Computed values

Within PET-OMat-S (machine-learned potential), La5Cu4Al (space group No. 123) is found to have a shear modulus (Hill average) of 20.40 GPa, a Young's modulus (Hill average) of 54.04 GPa, an elastic constant C11 of 75.02 GPa, an elastic constant C12 of 38.02 GPa, an elastic constant C13 of 41.30 GPa and an elastic constant C33 of 70.19 GPa.
ordered Hf0.5Zr4.5In (space group No. 123) was studied in r²SCAN, where its states at the Fermi level per eV per atom of its element (Hf 5d) equals 0.66, its states at the Fermi level per eV per atom of its element (Zr 4d) equals 0.86, its states at the Fermi level per eV per atom of its element (In 5s) equals 0.030 and its states at the Fermi level per eV per atom of its element (In 5p) equals 0.30.
A pair made of a Ga substitutional on Al and the Cu interstitial (Ga_Al–Cu_i) in α-Al2O3 was studied in HSE06, where its net spin moment (charge +3) equals 2 μB, its net spin moment (charge +2) equals 1 μB and its net spin moment (charge +1) equals 0 μB.
Within HSE06, LiTl2PS4 (space group No. 70) is found to have a calculated band gap of 2.74 eV.
The (110) surface plane of Zn2Ni3O8 (space group No. 12) (terminated by O over O and Zn, from the bulk band edges) was studied in HSE06, where its surface electron affinity equals 5.91 eV.
Within HSE06, Na2AgSb (space group Cmcm) is found to have a calculated smallest direct gap of 1.104 eV.
Within a dielectric-dependent hybrid + spin-orbit coupling, a β-AlGa0.5In0.5O3/β-Ga2O3 heterostructure, strained to β-Ga2O3 (−201) is found to have an electron barrier from the first layer into the second of -0.294 eV, a calculated first layer's gap of 5.128 eV and a calculated second layer's gap of 5.050 eV.
Within PBEsol, ordered Hf0.5Ti0.5O2 (space group No. 109) (remark: doubtful: two programs disagree under PBEsol; without LO-TO splitting) is found to have a top optical phonon of 798 cm⁻¹.
Ce2UNpN6 (space group No. 14) was studied in r²SCAN, where its electrons per atom (filled shells, N 2p) equals 3.7 and its band centre from the Fermi level (filled shells, N 2p) equals -3.34 eV.
Within HSE06 + spin-orbit coupling, mobile electrons in KSb2 (space group No. 12) is found to have a Seebeck coefficient at 600 K (doping 1e+18 per cm³) of -442 μV/K, a Seebeck coefficient at 600 K (doping 1e+19 per cm³) of -261 μV/K, a Seebeck coefficient at 600 K (doping 1e+20 per cm³) of -135 μV/K and a Seebeck coefficient at 600 K (doping 1e+21 per cm³) of -58 μV/K.
Within r²SCAN+rVV10, the (11-20) surface plane of InAl2NAs2 (space group No. 156) (9.6 Å film) is found to have a surface ionization energy of 5.44 eV.
SrMgH4 (space group No. 36) was studied in r²SCAN, where its quadrupole coupling size (Mg) equals 4.37 MHz and its highest NQR line (Mg) equals 1.17 MHz.
Sr3BN3 (space group No. 123) was studied in HSE06 + spin-orbit coupling, where its undoped Seebeck coefficient with scattering by density of states (900 K) equals -707 μV/K.
Within r²SCAN+U, Zn2Cr3O8 (space group P63mc) (at 300 K) is found to have a lattice thermal conductivity (a) of 8.8 W/(m K), a lattice thermal conductivity (b) of 8.8 W/(m K) and a lattice thermal conductivity (c) of 5.8 W/(m K).
Ce2Ni5Zn2 (space group R-3m) was studied in r²SCAN, where its states at the Fermi level equals 1.07 per eV per atom.
Holes in the valence band of CdCrO4 (space group No. 63) was studied in HSE06 + spin-orbit coupling, where its highest power factor over relaxation time (300 K) equals 6.4 ×10¹⁰ W/(m K² s), its highest power factor over relaxation time (600 K) equals 21 ×10¹⁰ W/(m K² s) and its highest power factor over relaxation time (900 K) equals 34 ×10¹⁰ W/(m K² s).
Within r²SCAN+rVV10, I-42d CuAlTe2 (110) on top of P-4m2 AlInAs2 (100) [zincblende (110)], lattice match 3 (remark: this method missed its lab check) is found to have a valence offset (film less substrate) of 0.39 eV and a conduction offset (film less substrate) of 0.82 eV.
Within r²SCAN, BaCuCrS3 (space group Cmcm) is found to have a bulk modulus of 68 GPa.
Within HSE06, a pair made of antisite O on the N sublattice and antisite O on the N sublattice (ON–ON) in sinoite (Si2N2O) (remark: the host may rearrange around O_N–O_N(-1)) is found to have a binding energy (positive if they attract) (O_N(-1) + O_N(0) → O_N–O_N(-1)) of 1.47 eV.
Within HSE06 + spin-orbit coupling, Ag6SbAsS6 (space group No. 146) is found to have a undoped Seebeck coefficient (900 K) of -31 μV/K.
Within r²SCAN, BaCu2O2 (space group No. 141) is found to have an electrons per atom (filled shells, Ba 5p) of 5.9, a band centre from the valence band top (filled shells, Ba 5p) of -12.48 eV, an electrons per atom (filled shells, Cu 3d) of 9.6, a band centre from the valence band top (filled shells, Cu 3d) of -1.74 eV, an electrons per atom (filled shells, O 2p) of 5.2 and a band centre from the valence band top (filled shells, O 2p) of -3.86 eV.
β-HgS (space group F-43m) was studied in HSE06, where its calculated band gap equals 0.39 eV. In experiments on HgS (F-43m), the optical gap is 0.54 eV (film, absorption edge from transmission and reflection).
A Sb substitutional on Te (SbTe) in AuAlTe2 (space group No. 72) (in the growth that favours it most) was studied in r²SCAN+rVV10 with HSE06 band edges, where its formation energy with Fermi level at valence band top (charge +1) equals 1.60 eV, its formation energy with Fermi level at valence band top (charge 0) equals 1.73 eV and its formation energy with Fermi level at valence band top (charge -1) equals 1.98 eV.
Rh2CuSi (space group Fm-3m) was studied in rev-vdW-DF2, where its energy of formation equals -0.42 eV per atom.